Calculated properties

HSE06 gives Ge3ReO8 (space group Pmn2_1, #31) a volume of 9.7 Å³/atom. MS1 gives LaPdCuZn (space group R3m) a volume of 19.9 Å³/atom. r2SCAN+rVV10 gives ThTe3 (space group P2_1/m, #11) a volume of 35.7 Å³/atom. r²SCAN gives CaC2 (space group P-1, #2) a volume of 14.6 Å³/atom. Experiment gives CaC2 (Pn-3m) a volume of 15.68 Å³/atom (diffraction). MACE-MPA-0 (machine-learned potential) gives Ti6Al2O (space group P-3m1, #164) (at a pressure of 3 GPa) a volume of 14.8 Å³/atom. r²SCAN gives KZnP (space group P6_3/mmc, #194) a volume of 24.2 Å³/atom. In the lab, it shows a volume of 24.48 Å³/atom (diffraction). PET-OMAD-S (machine-learned potential) predicts that H4Hg2N2BrCl (space group Pmm2) (+2.4% biaxial strain in the (001) plane) has a volume of 15.7 Å³/atom. r2SCAN+SOC gives FrPb2F5 (space group I4/mmm) a volume of 19.8 Å³/atom. rev-vdW-DF2 gives OsHBr4Cl2 (space group P-1) a volume of 25.3 Å³/atom. r²SCAN gives BaCeSn2S6 (space group Pmc2_1, #26) a volume of 24.6 Å³/atom. In the lab, it shows a volume of 23.97 Å³/atom (153 K, diffraction). r2SCAN+rVV10 gives C6H15F4NS (space group P-1, #2) a volume of 8.1 Å³/atom. Experiment gives C6H15F4NS (P-1) a volume of 8.81 Å³/atom (153 K, diffraction). PBEsol predicts that AgSbF6 (space group R-3) has a volume of 17.7 Å³/atom. In the lab, AgSbF6 (Ia-3) shows a volume of 14.70 Å³/atom (diffraction). r²SCAN gives HfIrSn (space group P-62m) a volume of 19.0 Å³/atom. PBEsol predicts that Ca3P2O8 (space group Cmce) has a volume of 12.6 Å³/atom. Experimentally, Ca3P2O8 (R-3m) has a volume of 11.42 Å³/atom (diffraction). r²SCAN predicts that L21 TiNi2In has a volume of 14.0 Å³/atom. PBEsol predicts that CrB-type YSi (biaxial ε∥ = -1.5%, (100) plane) has a volume of 20.6 Å³/atom. r²SCAN gives CuNbO3 (space group P-1) a volume of 14.4 Å³/atom. As measured, CuNbO3 (C2/m) has a volume of 13.54 Å³/atom (diffraction). r2SCAN+rVV10 gives SrYAuSe3 (space group P2_1/m, #11) a volume of 25.6 Å³/atom. r²SCAN gives Zn3FeCr8Se16 (space group R3m) a volume of 20.9 Å³/atom. r²SCAN predicts that LaCu4Si3 (space group P4/mmm) has a volume of 15.8 Å³/atom. r²SCAN predicts that Ni12Cu2Si7 (space group P-6) has a volume of 10.9 Å³/atom. PBEsol gives Hg2Zn3S3Te2 (space group R3m) a volume of 24.9 Å³/atom. HSE06 predicts that ordered ZrTiGe0.5Si0.5 (space group P4mm, #99) (biaxial ε∥ = +1%, (001) plane) has a volume of 18.0 Å³/atom. PET-MAD-S 1.6 (machine-learned potential) gives FrRbK2Cl4 (space group P2/m, #10) a volume of 36.2 Å³/atom.